DFT results

KTl2BiF6 in Fm-3m by r²SCAN -> ρ_calc 6.08 g/cm3, cohesive energy per atom 3.58 eV/atom
EuNbN2 in R-3m, No. 166 by GGA-PBE -> magnetization M 0.00 μB per atom
RuAl in Pm-3m, on the lattice of NiAl by RPBE -> C44 171.5 GPa, Voigt-Reuss-Hill Poisson ratio ν_VRH 0.295, longitudinal sound velocity vl (polycrystalline) 7.593 km/s, aggregate shear-wave velocity VS 4.091 km/s, Debye temperature derived from elastic moduli 588.0 K [experimental value: unstrained RuAl (Pm-3m): Poisson's ratio 0.28 (polycrystal, experimental column of Table 8)]
Cs4Sn3Br12 in R-3m, No. 166 by r2SCAN+rVV10 -> average volume per atom 36.7 Å³ per atom
silver metaantimonate in Cmcm, No. 63 by a learned potential, which relaxed it where DFT didn't -> MLFF-relaxed volume 12.21 Å³ per atom, formation energy from geometry optimization with a machine learning interatomic potential alone -1.161 eV/atom, distance to the convex hull for the structure optimised solely with a machine-learnt potential 63 meV atom⁻¹
wurtzite CdTe in P63mc by rSCAN (remark: doubtful: it includes the strain energy of another functional's geometry) -> formation enthalpy -0.55 eV/atom [experimental value: CdTe (F-43m): formation enthalpy -92.5 kJ/mol, or -0.479 eV/atom (single crystal, 298 K)]
rocksalt magnesium selenide, +1.8% shear strain between [110] and [001] by SevenNet-l3i5 (machine-learned potential) -> elastic strain energy 0.775 meV atom⁻¹, shear stress component 0.661 GPa
K4Ta3NbO12 in R-3m by HSE -> theoretical band-gap energy 3.36 eV
fluorite-type SrCl2 in Fm-3m by GGA-PBE -> theoretical band-gap energy 5.24 eV [experimental value: band gap 7.5 eV (Cl K and L2)]
Mg4TiSiO8 in Pmn21 by r2SCANh -> magnetization M 0.00 μB per atom
MgNi2O5 in P-1, No. 2 by r2SCAN+U -> magnetization M 0.00 μB per atom
CdIn in P4/nmm, No. 129 by PET-OMAD-S (machine-learned potential) -> formation enthalpy 0.02 eV/atom